Simulation summary

Task: estimate the r²SCAN+rVV10 result for PtVTe4 in P2/m.
Answer: density of states at the Fermi energy including spin-orbit interaction 0.42 per eV per atom

Q: What does r²SCAN give for ZnAlPS in R3m?
A: The magnitude of the S quadrupole coupling constant is 0.762 MHz and the highest nuclear quadrupole resonance frequency of sulfur is 0.381 MHz.

Q: What does r²SCAN give for CrPd5Au2 in I4/mmm?
A: The density of states at the Fermi energy including spin-orbit interaction is 0.87 per eV per atom.

When Ag2Se (P212121) is measured, the volume is 19.80 Å³/atom (diffraction).
Q: What does r²SCAN give for Ag2Se in P21/c?
A: The atomic volume is 20.8 A^3/atom.

Q: What does r²SCAN+rVV10 give for Tl$_2$NpTe$_3$ in C2/m?
A: The m$_e$* is 8.70 m₀.

Q: What does SevenNet-l3i5 (machine-learned potential) give for a neutral vacant hafnium site (VHf) in HfFe$_4$Pt in F-43m (24-atom simulation cell, with respect to the elemental phases)?
A: The formation energy E$_f$ is 2.99 eV.

Task: estimate the GGA-PBEsol result for Al$_6$BAs$_7$ in R3m.
Answer: m$_e$* 0.10 m₀

Task: estimate the r²SCAN+rVV10 with HSE06 band edges result for the Ca$_2$Nb$_2$O$_7$(110)/InP(110) interface.
Answer: ΔE$_v$ (Ca$_2$Nb$_2$O$_7$ relative to InP) -1.61 eV and ΔE$_c$ (Ca$_2$Nb$_2$O$_7$ relative to InP) -0.0655 eV

Task: estimate the r²SCAN result for Hf$_4$ZnGeC$_2$ in P-6m2.
Answer: number of 4p electrons per germanium atom in filled states 2.8, mean energy of the filled germanium 4p states measured from the Fermi level -3.02 eV, number of 2p electrons per carbon atom in filled states 3.3 and mean energy of the filled carbon 2p states measured from the Fermi level -3.61 eV

Q: What does r²SCAN give for CaPd$_2$B in P6$_2$22?
A: The wavelength of the reflectance dip is 490 nm and the reflectance at the dip is 40 %.

Task: estimate the r²SCAN result for Zr$_6$In$_2$ON in I4/mmm.
Answer: atomic volume 18.4 A^3/atom

Task: estimate the r²SCAN+rVV10 result for ordered CdTe$_{0.5}$S$_{0.5}$ in I-42d (300 K).
Answer: third- to second-order force ratio F$_3$/F$_2$ in percent at classical thermal displacements 24, percent of heat-carrying phonon scattering due to four-phonon processes 26 and percentage of κ$_{lat}$ carried by phonon coherences 3

Q: What does SG4 give for Ta$_8$NbV$_5$ in Pm?
A: The average DOS within approximately ±0.4 eV of the Fermi level is 1.493 states/eV per atom.

Task: estimate the r²SCAN+rVV10 result for La5As4Se in C2/m.
Answer: imaginary part of the interband dielectric function at 3 eV 7.3 and imaginary part of the interband dielectric function at 5 eV 7.9

Q: What does HISS give for LuAgO in P4/nmm?
A: The bulk modulus is 75 GPa.

Task: estimate the r²SCAN+rVV10 with HSE06 band edges result for a vacant copper site (VCu) in AgCu$_2$TaSe$_4$ in P-42m.
Answer: trap level E$_t$ − E$_v$ (0/-1) 0.20 eV and trap depth E$_c$ − E$_t$ (0/-1) 2.11 eV

Task: estimate the r²SCAN result for Ca5La in Amm2.
Answer: plasma frequency ω$_p$ 1.51 eV, rms band velocity at the Fermi level 2.25 ×10⁵ m/s, resistivity–mean free path product (ρλ) 53.0 ×10⁻¹⁶ Ω m², lowest Drude plasma frequency 1.14 eV, ω$_p$,max 1.94 eV and figure of merit ρλ along the optimal transport axis 33.8 ×10⁻¹⁶ Ω m²

Q: What does r²SCAN give for BaMg$_4$In in Cmcm?
A: The modulus of elasticity in shear is 18.3 GPa, the Young's modulus of elasticity is 45.6 GPa, the Poisson's ratio is 0.25, the density is 3.33 g/cc, the bulk modulus B is 29.7 GPa and the A^U is 1.4.

Q: What does r²SCAN+rVV10 give for K2AuSbBr6 in P1?
A: The number of 5p electrons per antimony atom in filled states is 2.2, the number of 4p electrons per bromine atom in filled states is 5.5 and the band center ε_4p − E$_{VBM}$ of occupied Br states is -2.24 eV.

Q: What does r²SCAN give for VRh3 in Pm-3m (remark: metallic, and in good metals electrons carry most of the heat)?
A: The Wiedemann–Franz estimate of κ$_e$ at T = 300 K is 70 W/(m·K), the K/G is 1.64, the longitudinal speed of sound is 6.76 km/s, the shear sound velocity is 3.92 km/s, the Debye sound velocity v$_D$ is 4.35 km/s, the Debye temperature θ$_D$ is 544 K and the minimum phonon thermal conductivity is 1.4 W/(m·K).

Q: What does r²SCAN+rVV10 give for Ca$_4$Bi$_2$Sb in I-42d?
A: The bulk modulus is 40 GPa.

Task: estimate the rVV10 result for Cs2RbTaOF5 in I4mm (remark: doubtful: a missing or small moment may come from starting with too little spin, or none).
Answer: calculated E$_{gap}$ 0.00 eV

Q: What does r²SCAN give for BaLaRh4 in F-43m?
A: The TCR at 300 K is 0.35 % per K, the ρ(77 K) is 7.2 μΩ·cm, the 8 nm wire resistivity at 300 K along the best of three axes is 56 μΩ·cm, the current-weighted carrier mean free path ℓ (300 K) is 4.3 nm, the Drude relaxation time at 300 K is 7.9 fs and the Wiedemann–Franz estimate of κ$_e$ at T = 300 K is 20 W/(m·K).

Task: estimate the r²SCAN+rVV10 result for Fm-3m VN(100) on Pm-3m AuZn(100).
Answer: ideal work of separation (W$_{sep}$) 1.39 J m⁻², minimum distance across the interface d$_{min}$ 2.15 Å and Φ(VN) − Φ(AuZn) -0.33 eV

Task: estimate the r²SCAN result for ScMgNi$_2$ in Fm-3m.
Answer: imaginary part of the interband dielectric function at 3 eV 11 and imaginary part of the interband dielectric function at 5 eV 7.8

Task: estimate the r²SCAN result for Sr$_2$Ir$_3$O$_8$ in C2/m.
Answer: elastic modulus c$_{11}$ 156 GPa, elastic modulus c$_{12}$ 76.3 GPa, elastic modulus c$_{13}$ 93.5 GPa, elastic modulus c$_{22}$ 253 GPa, elastic modulus c$_{23}$ 120 GPa and elastic modulus c$_{33}$ 223 GPa

Task: estimate the r²SCAN+D4 result for NdB in Cmcm.
Answer: barrier height for layer gliding 4.95 meV/Å^2 and barrier height for layer gliding (at the higher-barrier gap where there are two) 4.95 meV/Å^2

Q: What does LDA give for AlGa$_3$P$_2$Sb$_2$ in C2 ((100) plane strained biaxially by -3%)?
A: The atomic volume is 22.7 A^3/atom.

Task: estimate the HSE result for Ba3O6RuSc in R-3c, #167.
Answer: calculated E$_g$^dir 1.88 eV

Q: What does GGA-PBEsol give for rock-salt HfN (under +3.6% shear between [110] and [001]) (remark: without LO-TO splitting)?
A: The ω$_{max}$(Γ) is 505 cm^-1.

Q: What does r²SCAN+rVV10 give for Ga$_3$SiCN$_3$ in Pm?
A: The splitting between the lowest and next conduction bands at the conduction band minimum is 1.78 eV, the minimum VB1–VB2 splitting over states near the VBM is 0.08 eV, the effective hole mass m$_h$* along the direction of smallest mass is 0.39 m₀, the largest principal effective mass of holes is 2.24 m₀, the absolute VBM offset between spin channels is 0.00 eV and the energy separation between the highest and second-highest valence bands at the VBM k-point is 0.16 eV.

Q: What does r²SCAN+U shifted to the HSE06 gap give for Cs$_2$Ni$_3$PdF$_{12}$ in R-3m?
A: The calculated absorption edge offset above E$_g$ is 0.05 eV, the photon energy at which the direct absorption coefficient reaches 10 μm⁻¹ is 3.12 eV, the direct optical absorption coefficient α at λ = 589 nm is 1.6 per μm and the ideal solar conversion efficiency of a 0.5 micron thick PV cell without phonon-assisted absorption is 24.1 %.